Reported measurements

In the laboratory, LiBO2 (I-42d, 16 atoms per cell, X-ray diffraction) shows a conventional cell volume of 114.6 Å³.

In the laboratory, CeCu2Ge2 (I4/mmm, 10 atoms per cell, X-ray powder diffraction at room temperature) shows a conventional cell volume of 177.5 Å³.

In the laboratory, NbCoSn (F-43m, 12 atoms per cell, polycrystal, X-ray powder diffraction) shows a conventional cell volume of 210.9 Å³.

In the laboratory, Na3SmMn3As3O15 (P63/m, 50 atoms per cell, 293 K, diffraction) shows a conventional cell volume of 640.2 Å³.

In the laboratory, MnH9C3O8 (P-1, 42 atoms per cell, 293 K, diffraction) shows a conventional cell volume of 379.9 Å³.

According to lab measurements, MgSiO3 (R-3, hexagonal axes, Z = 6, single crystal, single-crystal X-ray diffraction) has a conventional cell volume of 262.4 Å³.

According to lab measurements, Li15Ge4 (Cu15Si4 type (D8_6), I-43d, 76 atoms per cell, X-ray diffraction) has a conventional cell volume of 1253 Å³.

In the laboratory, KSnSb (P63mc, 6 atoms per cell, 298 K, powder XRD) shows a conventional cell volume of 215.5 Å³.

In the laboratory, Na3LaMn3As3O15 (P63/m, 50 atoms per cell, 293 K, diffraction) shows a conventional cell volume of 651.7 Å³.

According to lab measurements, C5H7NO2 (P-1, 30 atoms per cell, 100 K, diffraction) has a conventional cell volume of 266.4 Å³.

According to lab measurements, LaFePO (P4/nmm, Z = 2, 10 K, neutron powder diffraction) has a conventional cell volume of 133 Å³.

In the laboratory, GdNi2 (Fd-3m, 24 atoms per cell) shows a conventional cell volume of 374.2 Å³.

According to lab measurements, CoPt3 (L1_2, Pm-3m, Z = 1, 973 K) has a conventional cell volume of 56.23 Å³.

In the laboratory, TlTe (W5Si3 derivative, I4/mcm, 32 atoms per cell) shows a conventional cell volume of 1036 Å³.

In the laboratory, MnHg (Pm-3m, 2 atoms per cell, diffraction) shows a conventional cell volume of 36.43 Å³.

In the laboratory, HoIO (P4/nmm, Z = 2) shows a conventional cell volume of 140.8 Å³.

According to lab measurements, Na6P4Pb3S16 (R3m, hexagonal axes, Z = 3, 293 K, diffraction) has a conventional cell volume of 2023 Å³.

According to lab measurements, Ti3Ir (Pm-3n, 8 atoms per cell, experimental value quoted from ICSD 641115) has a conventional cell volume of 125.9 Å³.

According to lab measurements, TmBO3 (P63/mcm, 30 atoms per cell, diffraction) has a conventional cell volume of 326.3 Å³.

According to lab measurements, CeRhSn (P-62m, 9 atoms per cell) has a conventional cell volume of 196 Å³.

In the laboratory, TiH2 (Fm-3m, Z = 4, high-temperature form, above 37 C) shows a conventional cell volume of 88.36 Å³.

In the laboratory, NaBa4Ge3S10Cl (hexagonal, P63, 38 atoms per cell) shows a conventional cell volume of 995.8 Å³.

According to lab measurements, YRu2Si2 (ThCr2Si2-type body-centered tetragonal, I4/mmm, Z = 2, quoted experimental structure) has a conventional cell volume of 165 Å³.

In the laboratory, GaPt3 (P4/mbm, 16 atoms per cell, diffraction) shows a conventional cell volume of 236.2 Å³.

According to lab measurements, C7H8CdO9 (P1, Z = 1, 120 K, diffraction) has a conventional cell volume of 237.8 Å³.

According to lab measurements, TiB2 (hexagonal, P6/mmm, 3 atoms per cell) has a conventional cell volume of 25.65 Å³.

According to lab measurements, Li3Tl (Fm-3m, Z = 4, diffraction) has a conventional cell volume of 296.9 Å³.

According to lab measurements, FeH12PtCl6O6 (R-3, hexagonal axes, Z = 3, 293 K, diffraction) has a conventional cell volume of 1038 Å³.

According to lab measurements, CH3GeNO (Pnma, 28 atoms per cell, single crystal, 178 K, single-crystal X-ray diffraction) has a conventional cell volume of 372.4 Å³.

According to lab measurements, Zr2NiP2 (hexagonal Zr2NiP2 type, P63/mmc, Z = 2, 300 K, powder XRD) has a conventional cell volume of 158.8 Å³.

In the laboratory, EuBi2ClO4 (P4/mmm, 8 atoms per cell, diffraction) shows a conventional cell volume of 134.5 Å³.

According to lab measurements, Sr3Ir4Ge4 (I-43m, Z = 2, diffraction) has a conventional cell volume of 456 Å³.